Within DFT (r2SCAN), Zr3Au4Sn4 (space group I-42m) is found to have an ab-plane effective electron mass of 1.1 m_0 and an electron m* (∥ c) of 0.36 m_0.

Se2S (space group C2) was studied in r2SCAN and r2SCAN+rVV10 (remark: signs depend on the cell's orientation), where its clamped-ion electro-optic coefficient r61 equals -10.9 pm/V, its clamped-ion electro-optic coefficient r12 equals -9.45 pm/V, its clamped-ion electro-optic coefficient r22 equals 4.66 pm/V, its clamped-ion electro-optic coefficient r43 equals -1.60 pm/V, its clamped-ion electro-optic coefficient r63 equals -0.83 pm/V and its clamped-ion electro-optic coefficient r32 equals -0.89 pm/V.

Within HSE06 with spin–orbit coupling, p-type carriers in orthorhombic LiBa2Si3 (lithium barium silicide) (space group Fddd) is found to have a Seebeck coefficient S at T = 600 K and doping concentration 1e+19 cm⁻³ of 100 μV K⁻¹, a Seebeck coefficient S at T = 600 K and doping concentration 1e+20 cm⁻³ of 266 μV K⁻¹ and a Seebeck coefficient S at T = 600 K and doping concentration 1e+21 cm⁻³ of 79 μV K⁻¹.

Si on Ga's site in Ga3AlO6 (space group P-1) (site 2i at 0.11 0.18 0.7) was studied in hybrid DFT (HSE06), where its donor level (0/1+) above E_v equals 4.59 eV and its donor level (0/1+) below E_c equals 0.04 eV.

tetragonal YOs2Ge2 (yttrium osmium germanide) (space group I4/mmm) was studied in DFT-LDA, where its N(E) within ~0.2 eV of E_F equals 0.601 states/eV per atom.

Cd(0001) on Al2O3(0001) (corundum structure) was studied in r2SCAN+rVV10, where its metal–substrate distance equals 2.28 Å.

Within r2SCAN+rVV10, HoNiSb(110) (F-43m)/Ag3PO4(110) (P-43n) is found to have an interface separation energy of 2.90 J/m², a smallest cross-interface atomic separation of 2.07 Å and an interfacial dipole of -1.25 eV.

Within r2SCAN+rVV10, trigonal La3Se2S (space group P-3m1) is found to have a g(E_F) of 0.60 per eV per atom.

Within DFT (r2SCAN), hexagonal HfCr3Ge2 (hafnium chromium germanide) (space group P63/mmc) is found to have a plasma energy of 1.80 eV, a Fermi-surface rms average of v_F of 2.14 ×10⁵ m/s, a ρλ of 36.5 ×10⁻¹⁶ Ω m² and a transport spin polarization P_t of -100 %.

The (001) face of monoclinic Mg2Cd2TeSe3 (space group C2) (outermost layer a half layer of Cd, subsurface Se, from the bulk band edges) was studied in r2SCAN+rVV10, where its CBM depth below vacuum equals 4.43 eV.

The (01-12) face of trigonal intermetallic Co2Ni (space group P-3m1) was studied in r2SCAN+rVV10, where its E_surf equals 2.89 J/m².

Within HSE06+D3, orthorhombic sulphur (S) (space group C2221) (-0.75% (001) biaxial strain) is found to have a length of lattice vector a of 5.382 Å, a lattice parameter b of 8.446 Å, a c of 4.865 Å, a calculated density of 1.926 g/cm^3, a mean distance to the closest neighbouring atom of 2.004 Å and a shortest S–neighbor distance in the first coordination shell of 2.004 Å. Experimentally, S (fibrous pseudo-hexagonal, low-pressure form) has a density of 2.01 g/cm³.

Within PBEsol with spin–orbit coupling, trigonal intermetallic Sc3PtZn2 (space group P-3m1) is found to have a superconducting gap Δ of 0.19 meV, a relative variation of the superconducting energy gap Δ of 41 %, a London magnetic penetration depth of 68 nm, a superconducting coherence length of 240 nm, an electronic specific heat coefficient γ including electron-phonon enhancement of 17 mJ/(K² mol of formula units) and a D(E_F) including both spins of 0.77 per eV per atom.

tetragonal K3PtH5 (potassium platinum hydride) (space group P4/mbm) was studied in DFT (r2SCAN), where its strongest IR peak position equals 1707 cm^-1, its integrated IR intensity (strongest peak) equals 2267 km/mol, its total IR intensity equals 7917 km/mol and its highest infrared-active longitudinal optical mode frequency equals 1779 cm^-1.

MgAu8Ge2 (space group C2/m) was studied in DFT (r2SCAN), where its g(E_F) equals 0.33 per eV per atom.

Within DFT (r2SCAN), γ2-AuZn3 is found to have an average volume per atom of 15.1 Å³ per atom. As measured, AuZn3 (Pm-3n) has a volume of 15.43 Å³/atom (diffraction).

Within DFT (r2SCAN), a neutral O vacancy in InGa3O6 (space group P-1) (site 2i at 0.3 0.68 0.6, O-rich) is found to have a formation energy without structural relaxation of 4.91 eV and a total magnetic moment change ΔM of 0.0 Bohr magnetons.

Within DFT (r2SCAN), monoclinic Li3NpS4 (lithium neptunium sulfide) (space group P2/c) is found to have a Np–S nearest-neighbor distance of 2.53 Å and a Li–S nearest-neighbor distance of 2.59 Å.

monoclinic manganese selenite (MnSeO3) (space group P21/c) was studied in r2SCAN+U shifted to the HSE06 gap, where its long-wavelength refractive index equals 1.83, its electronic dielectric constant equals 3.35, its refractive index at 589 nm equals 1.87, its long-wavelength birefringence equals 0.067, its optical birefringence at 589 nm equals 0.071 and its reciprocal dispersive power equals 33.

beta-dipotassium carbonate was studied in DFT (r2SCAN), where its electronic dielectric constant equals 2.29, its phonon contribution to the static permittivity equals 4.41, its real part of the refractive index equals 1.51, its double refraction equals 0.123, its below-gap reflectance equals 0.042 and its high-frequency polarizability α_∞ equals 6.68 Å³ per formula unit. In the lab, K2CO3 (monoclinic) shows a refractive index of 1.426 (at 589 nm, lower of two listed indices).

The (101) surface of Ti5AlPb2 (space group I4/mcm) (4.6 Å film) was studied in hybrid DFT (HSE06) (remark: doubtful: it includes the strain energy of another functional's geometry), where its E_surf equals 1.51 J/m².

triclinic KZrCl14 (potassium zirconium chloride) (space group P1) was studied in r2SCAN+rVV10, where its absolute value of eQV_zz/h at the zirconium nucleus equals 14.6 MHz and its highest nuclear quadrupole resonance frequency of zirconium equals 4.16 MHz.

trigonal RbNiCoCl6 (rubidium nickel cobalt chloride) (space group P312) was studied in r2SCAN+U+rVV10 shifted to the HSE06 gap, where its long-wavelength refractive index equals 1.85, its electronic dielectric constant equals 3.41, its refractive index at 589 nm equals 1.92, its long-wavelength birefringence equals 0.057, its optical birefringence at 589 nm equals 0.078 and its reciprocal dispersive power equals 14.

Within DFT (r2SCAN), tetragonal AcAgOSe (space group P4/nmm) is found to have a r2SCAN band gap without spin-orbit coupling of 1.47 eV.

tetragonal Sn5PSe4 (space group I4/mmm) was studied in r2SCAN+rVV10, where its density of states at the Fermi energy including spin-orbit interaction equals 0.27 per eV per atom.

Within hybrid DFT (HSE06), trigonal TlU(AsO4)2 (space group P-3m1) is found to have a highest U on-site moment magnitude within atom-centered spheres of 0.88 Bohr magnetons.

Within DFT (r2SCAN), trigonal CaLa2C (calcium lanthanum carbide) (space group P-3m1) is found to have an EFG asymmetry (C) of 0.00.

monoclinic BeMg3SeTe3 (space group Cm) was studied in DFT (r2SCAN), where its average nearest-neighbor distance at the 4-coordinate Mg site equals 2.726 Å.

Within DFT (r2SCAN), tetragonal LaMg2AuGe (lanthanum magnesium gold germanide) (space group I4mm) is found to have a bulk modulus K of 71 GPa.

Within r2SCAN with spin–orbit coupling, p-type carriers in B2 HfRu (space group Pm-3m) (remark: The undoped crystal's own electrons and holes change the coefficient by 10 μV/K or more up to 10²¹ per cm³ at 300 K, up to 10²¹ at 600 K and up to 10²¹ at 900 K, and the second set's often at heavier doping and lower temperature too. Those values hang on the overlap, and on giving electrons and holes the same relaxation time) is found to have a Seebeck coefficient S at T = 600 K and doping concentration 1e+18 cm⁻³ of 9 μV K⁻¹, a Seebeck coefficient S at T = 600 K and doping concentration 1e+19 cm⁻³ of 9 μV K⁻¹, a Seebeck coefficient S at T = 600 K and doping concentration 1e+20 cm⁻³ of 9 μV K⁻¹ and a Seebeck coefficient S at T = 600 K and doping concentration 1e+21 cm⁻³ of 11 μV K⁻¹.

monoclinic FeCr2SeS3 (space group Cm) was studied in hybrid DFT (HSE06), where its electronic dielectric constant equals 9.29, its real part of the refractive index equals 3.05, its double refraction equals 0.259, its below-gap reflectance equals 0.256 and its high-frequency polarizability α_∞ equals 21.6 Å³ per formula unit.

tetragonal intermetallic V2CrNi (space group P4/mmm) was studied in DFT (r2SCAN), where its absolute value of eQV_zz/h at the chromium nucleus equals 9.60 MHz, its highest nuclear quadrupole resonance frequency of chromium equals 4.80 MHz, its Ni-site V_zz equals 1.62 ×10²¹ V/m², its EFG asymmetry (Ni) equals 0.00, its absolute value of eQV_zz/h at the nickel nucleus equals 6.33 MHz and its highest nuclear quadrupole resonance frequency of nickel equals 3.17 MHz.